First-principles data

| Compound | Symmetry | Theory | Volume [Å3/atom] | experiment |
|---|---|---|---|---|
| Ag2MnPbSe4 | I-42m | r2SCAN | 28 | - |
| CoGaSn | F-43m | rSCAN | 17 | - |
| 1T-niobium ditelluride | #164 | BEEF-vdW | 28 | NbTe2 (C2/m): volume 26.20 Å³/atom (diffraction) |
| AlGeSi₃Te | #166 | r²SCAN+rVV10 | 24 | - |
| HgCd₂Se₃ | #156 | r2SCAN | 29 | - |
| Sr2MgP2 | Cmc21 | PET-MAD-S 1.6 (machine-learned potential) | 27 | - |
| B₂In₃N₄P | #119 | PBEsol | 12 | - |
| In₄P₂AsSb | #82 | HSE06 | 29 | - |
| GaPbTlF₆ | #143 | MS2 | 16 | - |
| NbIrBa₂O₆ | #225 | r2SCAN | 13 | - |
| Ru₂MnSc₃ | #123 | r2SCAN | 17 | - |
| NbNa₂N₂ | #166 | r²SCAN+rVV10 | 15 | - |
| Ba3Ga2As4 | C2/c | r²SCAN+rVV10 | 30 | - |
| V₂BiRb₃O₈ | #164 | r2SCAN | 18 | - |
| WV₃Si₂C₂ | #156 | PET-OMat-S (machine-learned potential) | 12 | - |
| Al₂Ga₄SbAs₅ | #5 | r2SCAN | 19 | - |